Eu2SnBr6 (R-3m) by r²SCAN+rVV10 => N(EF) with SOC 0.28 per eV per atom
tetragonal Au-Tl compound AuTl2 (I4/mcm) by r²SCAN => CIELAB lightness 85, colour parameter a* 1, CIE b* -1, CIE 1976 a,b chroma 1
hexagonal W-Rh compound WRh3 (P63/mmc), substitutional tin on the tungsten site (SnW), with 16.7% tin by vdW-DF3-opt1 => density of states N(E) averaged over approximately EF ± 0.4 eV 0.717 states/eV per atom
monoclinic calcium bismuth fluoride Ca2BiF (P21/c) by HSE06 => calculated energy gap 1.52 eV
Mn0.233Zn0.767Ni (Pm-3m), randomly mixed alloy by r²SCAN (remark: The cell didn't keep the structure that is given, since it was strained by 9%, so its values are those of a distorted form) => mixing energy per atom (ΔE_mix) 12.0 meV atom⁻¹, solid-solution interaction parameter W 0.134 eV per shared site, spin magnetisation per atom 0.54 Bohr magnetons per atom, calculated density 8.62 g cm⁻³, volume expansion relative to Vegard's rule 1.1 %
tetragonal yttrium rhodium boride YRh2B2 (I4/mmm) by r²SCAN => unscreened free-carrier plasma energy ħω_p 5.04 eV, smallest principal Drude plasma energy ħω_p 4.51 eV, lowest bulk plasmon energy 14.46 eV, solar energy absorption of an opaque layer 47 %, T_vis of a 10 nm film 31 %, hyperbolic bandwidth 0.00 eV
Sr2CrWO6 (I4/mmm) by r²SCAN+U => valence-band separation Ev1 − Ev2 within the VBM spin channel 1.61 eV
tetragonal strontium actinium molybdenum oxide SrAcMo2O8 (I-4m2) by r²SCAN+U => electron effective mass in the ab plane 5.8 m0, electron effective mass me* along the c direction 8.3 m0
monoclinic hafnium tin sulfide HfSnS4 (C2/m) by r²SCAN+rVV10 => bandgap pressure coefficient αP -157 meV/GPa, calculated band gap volume deformation potential 4.08 eV, calculated volume deformation potential of the minimum direct band gap 3.07 eV, inverse volume compressibility 25.9 GPa
hexagonal Sc-Ni-Al compound ScNi3Al2 (P6/mmm) by r²SCAN => enthalpy of formation -0.56 eV atom⁻¹
SrAg4Sb2 (R-3m), holes by r²SCAN + SOC (remark: The undoped crystal's own electrons and holes change the coefficient by 10 μV/K or more up to 10²¹ per cm³ at 300 K, up to 10²¹ at 600 K and up to 10²¹ at 900 K, and the second set's often at heavier doping and lower temperature too. Those values, of which some even have their sign reversed, hang on the overlap, and on giving electrons and holes the same relaxation time. r2SCAN can close a real gap. HSE06 gives these bands no gap) => thermopower at 600 K for a doping level of 1e+18 cm⁻³ -21 uV/K, thermopower at 600 K for a doping level of 1e+19 cm⁻³ -20 uV/K, thermopower at 600 K for a doping level of 1e+20 cm⁻³ -19 uV/K, thermopower at 600 K for a doping level of 1e+21 cm⁻³ 3 uV/K
CsDyMo2O8 (P2/c), at 600 K by r²SCAN => median velocity of phonons carrying heat along the worst-conducting direction 0.89 km s⁻¹, median lifetime of heat-carrying phonons along the direction of lowest thermal conductivity 1.3 ps
rhombohedral lithium cerium samarium sulfide Li4CeSm3S8 (R-3m) by r²SCAN => E_hull 11 meV atom⁻¹, calculated density 4.18 g cm⁻³, net magnetic moment excluding Sm 4f moments 1 μB per formula unit
monoclinic Ge4Lu6O17 (P2/c), substitutional fluorine on the oxygen site (FO), 4g site at (0.49, 0.42, 0.61), under growth conditions most favorable to the defect by r²SCAN with HSE06 band edges => formation energy (EF = Eg/2) 0.08 eV
rock-salt lanthanum antimonide (Fm-3m), electron carriers by HSE06 + SOC => thermopower at 300 K for a doping level of 1e+18 cm⁻³ -11 uV/K, thermopower at 300 K for a doping level of 1e+19 cm⁻³ -11 uV/K, thermopower at 300 K for a doping level of 1e+20 cm⁻³ -13 uV/K, thermopower at 300 K for a doping level of 1e+21 cm⁻³ -17 uV/K
WMo3B4 (Amm2) by r²SCAN => average interband ε₂ between 800 and 2500 nm 37
tetragonal AsNbSi (P4/nmm) by PBEsol+DMFT => calculated energy gap 0.00 eV; vs observed: band gap 0 eV (a metal, no gap)
chromium (100) deposited on tin selenide (010) (Cmcm) by r²SCAN+rVV10 => smallest cross-interface atomic separation 2.51 Å, dipole potential step across the interface -0.34 eV
orthorhombic chromium cobalt boride Cr2CoB2 (Cmmm) by r²SCAN => volume per atom 9.1 A^3/atom
tetragonal ordered LaAu2Sn0.5Ge1.5 (P-4m2) by r²SCAN => ratio of absorption cross-section to particle volume for a small sphere suspended in water at wavelengths of 400 to 700 nm 15 μm²/μm³, ratio of absorption cross-section to particle volume for a small sphere suspended in water at wavelengths of 700 to 1350 nm 5.6 μm²/μm³
thiospinel CuNi2S4 by HSE06 => calculated band gap in one spin channel 1.49 eV
orthorhombic Mg-Ru-Ga compound MgRuGa (Cmcm) by r²SCAN => C11 249 GPa, C12 36.9 GPa, C13 29.6 GPa, C22 68.0 GPa, C23 51.2 GPa, C33 228 GPa
tetragonal AsCa2H (P4/nmm), lattice fixed to that of Ca2SbH by HSE06 => average nearest-neighbor distance ⟨dNN⟩ 2.543 Å, mean bond length between the As site and its 14 nearest neighbours 3.385 Å
MgGaF5 (C2221), Mg on Ga's site by r²SCAN with HSE06 band edges (remark: further charges may be stable) => unpaired-spin count for q = 0 1, unpaired-spin count for q = -1 0.00